Calculations on Cd<sub>2</sub>Hg<sub>8</sub>SeS<sub>3</sub>Te<sub>6</sub> (Pm, monoclinic) with DFT (PBEsol) yield an E<sub>f</sub> of -0.17 eV per atom.
Calculations on Tb on La's site in Li5La5Si4N12 (P-4b2) (site 8i at 0.12 0.88 0.27, in the growth that favours it most) with r2SCAN with HSE06 band edges yield a formation energy (E<sub>F</sub> = E<sub>g</sub>/2) of 0.24 eV.
Calculations on Mn<sub>3</sub>Pd<sub>3</sub>Au<sub>2</sub> (Pmmm, orthorhombic) with DFT (r2SCAN) yield a N(E<sub>F</sub>) with SOC of 0.21 per eV per atom.
With DFT (r2SCAN), we obtain for Cs (P6<sub>3</sub>/mmc, hexagonal) an E<sub>hull</sub> of 0.0 meV/atom, a cohesive energy (E<sub>coh</sub>) of 0.68 eV per atom and a density of 1.77 g/cm3. As measured, Cs (Im-3m) has a cohesive energy of 0.81 eV per atom (with the zero-point energy taken out) and a density of 1.87 g/cm³ (293 K).
With DFT (r2SCAN), we obtain for Na<sub>2</sub>PO<sub>2</sub>N (Cmc2<sub>1</sub>, orthorhombic) an E<sub>f</sub> of -1.86 eV per atom.
With r2SCAN+U shifted to the HSE06 gap, we obtain for Cu2CoO3 (Pmmn) a refractive index n along [100] at λ = 589 nm of 3.34, a n (E ∥ b, λ = 589 nm) of 2.48 and a refractive index along the c axis at 589 nm of 2.23.
With hybrid DFT (HSE06), we obtain for MnTe2O5 (Pbcn) an optical dielectric constant of 4.11, a refractive index of 2.03, a linear birefringence of 0.064, a sub-bandgap reflectance of 0.115 and an α<sub>e</sub> of 15.1 Å³ per formula unit.
With r2SCAN+SOC, we obtain for electrons as charge carriers in Mg<sub>3</sub>Sn(CO<sub>3</sub>)<sub>4</sub> (R32, rhombohedral) a maximum power factor per unit relaxation time (PF/τ) at room temperature of 6.3 ×10¹⁰ W/(m K² s), a maximum power factor per unit relaxation time (PF/τ) at 600 K of 14 ×10¹⁰ W/(m K² s) and a maximum power factor per unit relaxation time (PF/τ) at 900 K of 18 ×10¹⁰ W/(m K² s).
Calculations on RbTlCo<sub>2</sub>Br<sub>8</sub> (P-1, triclinic) with r2SCAN+U+rVV10 yield a nearest-neighbour Co–Br distance of 2.31 Å, a nearest-neighbour Tl–Br distance of 3.26 Å and a nearest-neighbour Rb–Br distance of 3.56 Å.
Calculations on CaRuSn<sub>4</sub> (I4/mcm, tetragonal) with DFT (r2SCAN) yield a Ca-site V<sub>zz</sub> of -3.46 ×10²¹ V/m², a Ca quadrupolar asymmetry parameter η<sub>Q</sub> of 0.00, a size of the Ca NMR quadrupolar coupling C<sub>Q</sub> of 3.41 MHz, a highest Ca NQR frequency of 0.732 MHz, a Sn-site V<sub>zz</sub> of -11.1 ×10²¹ V/m² and a Sn quadrupolar asymmetry parameter η<sub>Q</sub> of 0.92.
Calculations on gamma-TiAl with DFT (r2SCAN) yield a N(E) within ~0.4 eV of E<sub>F</sub> of 0.806 states/eV per atom.
Calculations on Ti2NbB6 (P6/mmm) with DFT (r2SCAN) yield a theoretical electronic band gap of 0.00 eV.